Simulation summary

compound & symmetry & system & functional & volume per atom [Å³/atom] & expt. \\
\hline
NaErO2 & C2/c & - & DFT-r2SCAN & 13 & volume = 13.45 Å³/atom (diffraction) \\
BiIS & Pmmn, orthorhombic & - & r2SCAN+D4 & 36 & BiIS (Pnma): volume = 29.62 Å³/atom (diffraction) \\
CsH & Cmme & - & DFT-r2SCAN & 42 & CsH (Fm-3m): volume = 32.40 Å³/atom (diffraction) \\
Na2PdC2 & P-3m1 & - & r2SCAN+rVV10 & 18 & - \\
IrNiRu$_2$ & P3m1, trigonal & - & DFT-PBEsol & 13 & - \\
CaCl$_2$O$_4$ & Ccce, orthorhombic & - & r2SCAN+rVV10 & 14 & volume = 14.84 Å³/atom (293 K, diffraction) \\
RbO3Br & R3m & -0.5% biaxial strain in the (0001) plane & DFT-PBEsol & 18 & - \\
epsilon-H$_2$Ti & - & at 2.5 GPa & DFT-PBEsol & 7 & H2Ti (I4/mmm) at ambient pressure: volume = 7.25 Å³/atom (diffraction) \\